Computed values

* GeMg2Se3 [P-3m1], (11-20) surface, 5.9 Å film: GGA-PBEsol surface energy 0.86 J/m²
* CsCl-type CsBr [Pm-3m], at 4 GPa: r2SCAN+D3(BJ) volume 33.6 Å³ per atom
* W2VN3 [P-6m2], on the lattice of Nb2VN3: r²SCAN density of states within about 0.2 eV of the Fermi level 0.526 states/eV per atom
* CrNbN [P4/nmm]: r2SCAN+rVV10 net magnetic moment 0.00 μB per atom
* KNO3 [R3m]: HSE calculated least direct gap 5.19 eV, density 2.08 g/cm³, energy above competing phases -133 meV/atom [experimental value: KNO3 (Pnma): density 2.1 g/cm³ (specific gravity)]
* NiTi<sub>2</sub> [P-3m1]: GGA-PBEsol density 5.935 g/cm³, mean distance to the nearest neighbour 2.567 Å, lattice constant a 2.838 Å, lattice constant c 6.194 Å, mean distance from the Ti site to its 3 nearest neighbours 2.567 Å
* KInTe2 [I4/mcm]: r2SCAN+rVV10 lowest optical vibration at Γ 52 cm⁻¹, highest vibration at Γ, with the longitudinal shift 190 cm⁻¹
* SmLuO<sub>3</sub> [P2<sub>1</sub>/m]: GGA-PBE (remark: 4f moments left out) net magnetic moment 0.00 μB per atom
* Cr2VWO8 [C2/m], transition: Curie: PBE+U fit to orders, mean field mean-field Curie temperature by the fit to orders 172 K
* FeZn<sub>3</sub> [Pm-3m], u: 6.4, j: 0.41, double counting: fixed, kelvin: 600: PBEsol+DMFT at 600 K with U = 6.4 eV, J = 0.41 eV and a fixed double counting, paramagnetic paramagnet's gap by DMFT 0.0 eV, mass enhancement by DMFT 1.9, electronic heat capacity coefficient γ by DMFT, per formula unit 13.9 mJ/(mol K²), paramagnet's largest lasting local moment along one axis by DMFT 0.7 μB, largest instantaneous local moment along one axis by DMFT 1.66 μB
* VBO3 [C2/c]: GGA-PBE density 4.34 g/cm³, cohesive energy 6.46 eV/atom
* MnVF<sub>8</sub> [C2/m]: r2SCAN+U (remark: the magnetic order is undecided) largest atomic moment 3.15 μB, magnetisation 0.37 T, lead of parallel spins over the best other order 0.0 meV per magnetic atom
* Cd<sub>3</sub>Sb<sub>2</sub>P<sub>4</sub> [P-43m]: GGA-PBE density 4.801 g/cm³, mean distance to the nearest neighbour 2.704 Å, lattice constant a 6.246 Å, mean distance from Cd to its 4 nearest neighbours 2.705 Å
* Cu2Sb [P4/nmm]: GGA-PBE density 8.27 g/cm³, energy above competing phases 22 meV/atom, cohesive energy 3.22 eV/atom, states at Fermi level 0.31 per eV per atom [experimental value: density 8.42 g/cm³ (cuprostibite, calculated from cell, natural mineral, X-ray)]
* delafossite CuGaO2 [R-3m]: vdW-DF-cx (remark: without LO-TO splitting) highest zone-center phonon frequency 693 cm⁻¹ [experimental value: highest zone-centre phonon 729 cm⁻¹ (rhombohedral delafossite, Raman spectroscopy)]
* NiCu<sub>2</sub> [Immm]: r²SCAN bulk modulus 186 GPa